Simulation summary

Ca3Pd2In3 [P-62m]; DFT-r2SCAN; volume 24.4 Å³/atom
monoclinic Ag3SbTe4 [C2/m]; DFT-PBEsol; volume 25.5 Å³/atom
magnesite (MgCO3) [R-3c], +0.75% biaxial strain in the (0001) plane; WC; volume 9.5 Å³/atom; vs experiment: unstrained MgCO3 (R-3c): volume = 9.31 Å³/atom (diffraction)
hexagonal Mg3Y3RhCuZn [P-62m]; DFT-PBEsol; volume 20.9 Å³/atom
monoclinic PdAuSb4 [P21/c]; DFT-r2SCAN; volume 24.2 Å³/atom
Sr4Sb2O [I4mm], -2% uniaxial strain along [001]; DFT-r2SCAN; volume 30.4 Å³/atom
orthorhombic MnSnS3 [Pnma]; r2SCAN+rVV10; volume 20.1 Å³/atom
orthorhombic CrFeCo3RhSi2 [Pmm2]; DFT-r2SCAN; volume 11.6 Å³/atom